When MgSiP2 (chalcopyrite, I-42d) is measured, the band gap is 2.34 eV (UV-vis-NIR transmittance). Calculations on magnesium silicon phosphide (MgSiP$_2$) [Pna2$_1$] with DFT-HSE06 yield a theoretical E$_g$^dir of 2.67 eV and a theoretical fundamental gap including spin–orbit effects of 2.54 eV.

Calculations on the (11$\bar{2}$0) facet of CHfSbZr [P$\bar{3}$m1] (6.8 Å film) with DFT-r2SCAN yield a theoretical electronic band gap of 0.0 eV.

With DFT-r2SCAN, we obtain for Be$_2$O$_5$Sr$_3$ [P2$_1$/c] a ΔE$_{hull}$ of 3 meV atom⁻¹, a cohesive energy (E$_{coh}$) of 5.70 eV/atom and a D$_{calc}$ of 4.31 g/cc.

With SevenNet-0 (machine-learned potential), we obtain for Lu3IrCo2 [P-3m1] an atomic volume of 18 Å3/atom.

Calculations on AsSbSe$_2$Y$_4$ [P2/m] with r²SCAN+rVV10 yield an ε$_2$ at 0.5 eV excluding the intraband (Drude) term of 9.4, an ε$_2$ at 0.75 eV excluding the intraband (Drude) term of 6.2, an ε$_2$ at 1 eV excluding the intraband (Drude) term of 3.6, an ε$_2$ at 1.25 eV excluding the intraband (Drude) term of 2.0, an ε$_2$ at 1.5 eV excluding the intraband (Drude) term of 1.6 and an ε$_2$ at 2 eV excluding the intraband (Drude) term of 3.3.

With DFT-r2SCAN, we obtain for CoGa$_3$Sc$_3$ [C2/m] a distance between the nearest cobalt and gallium atoms of 2.34 Å, a shortest Ga–Ga distance of 2.52 Å and a distance between the nearest scandium and gallium atoms of 2.79 Å.

With r²SCAN and HSE06, we obtain for CuO$_4$Y$_2$ [I4/mmm] a highest polar longitudinal optical phonon frequency of 701 cm-1.

With r²SCAN with HSE06 band edges, we obtain for In replacing Cd in AgCdCuSe$_4$Si [I$\bar{4}$] (in the growth that favours it most) a formation energy for E$_F$ in the middle of the band gap of 0.42 eV.

With r²SCAN+D3(BJ), we obtain for Pb replacing In (site 1 of 2) in In$_3$Te$_4$ [R$\bar{3}$m] (1 in 12) an a-axis length of 4.296 Å, a unit-cell edge length c of 41.10 Å, a ⟨d$_{NN}$⟩ (dopant site, 6-fold coordination) of 3.135 Å and a relative change in mean atomic volume of 1.147 %.

With DFT-HSE06, we obtain for HgK$_2$Te [Fm$\bar{3}$m] a theoretical E$_g$^dir of 2.38 eV.

As measured, TbVO4 (I41/amd) has a volume of 13.58 Å³/atom (diffraction). Calculations on zircon-type terbium vanadate with DFT-r2SCAN yield an atomic volume of 13 Å3/atom.

When MgO (Fm-3m) is measured, the band gap is 7.8 eV. With r²SCAN + SOC, we obtain for magnesium oxide (MgO) [P4$_2$/mnm] a band gap E$_g$ including spin-orbit coupling (r2SCAN) of 4.16 eV.

Calculations on C6H6N2OS2 [P21] with r²SCAN+rVV10 yield a distance between the nearest hydrogen and nitrogen atoms of 1.01 Å, a distance between the nearest carbon and hydrogen atoms of 1.08 Å, a shortest C–C distance of 1.38 Å, a distance between the nearest carbon and nitrogen atoms of 1.38 Å, a distance between the nearest oxygen and sulfur atoms of 1.48 Å and a distance between the nearest nitrogen and sulfur atoms of 1.53 Å.

With DFT-r2SCAN, we obtain for La3Gd5O12 [I212121] an rms vibrational amplitude of lanthanum along a single axis at T = 0 K of 0.033 Å, an rms vibrational amplitude of gadolinium along a single axis at T = 0 K of 0.030 Å and an rms vibrational amplitude of oxygen along a single axis at T = 0 K of 0.058 Å.

Calculations on InNaTe$_4$Zn$_2$ [I$\bar{4}$2m] with the study of doping limits (r²SCAN, against HSE06's band edges) yield an n-type dopability limit below the conduction-band minimum (CBM) of 0.423 eV and a p-type pinning level E$_{pin}$ − E$_{VBM}$ of 0.90 eV.

With DFT-r2SCAN, we obtain for Ag$_2$AuMg [F$\bar{4}$3m] a reflectance at a wavelength of 450 nm of 63 %, a reflectance at a wavelength of 550 nm of 83 %, a reflectance at a wavelength of 633 nm of 93 % and a reflectance at a wavelength of 650 nm of 93 %.

Calculations on La$_2$Mg$_2$Te$_5$ [R$\bar{3}$m] with r²SCAN+rVV10 yield a theoretical electronic band gap of 1.2 eV.

Calculations on Ce$_2$K$_3$Se$_6$Th [C2/m] with DFT-HSE06 yield a theoretical electronic band gap of 0.0 eV.

With DFT-r2SCAN, we obtain for cobalt phosphoselenide (CoPSe) [Pca2$_1$] an E$_f$ of -0.5 eV/atom.

Calculations on NaAlBr4 [Pnma] with DFT-HSE06 yield a theoretical E$_g$^dir of 5.51 eV and a theoretical fundamental gap including spin–orbit effects of 5.46 eV.

With DFT (LDA), we obtain for CsAlTe2 [Immm] (at 8 GPa) an atomic volume of 29 Å3/atom.

Calculations on aluminum monotelluride (AlTe) [P2$_1$/c] with DFT-HSE06 yield a theoretical electronic band gap of 1.4 eV.

Calculations on As$_4$Mg$_2$SiSn [I$\bar{4}$] (-2% biaxial strain in the (100) plane) with DFT-r2SCAN yield an atomic volume of 25 Å3/atom.

Calculations on Ti2CuZn [I4/mmm] with PET-OMat-S (machine-learned potential) yield a frequency of the lowest Γ-point optical mode (negative values denote imaginary frequencies) of 136.1 cm-1.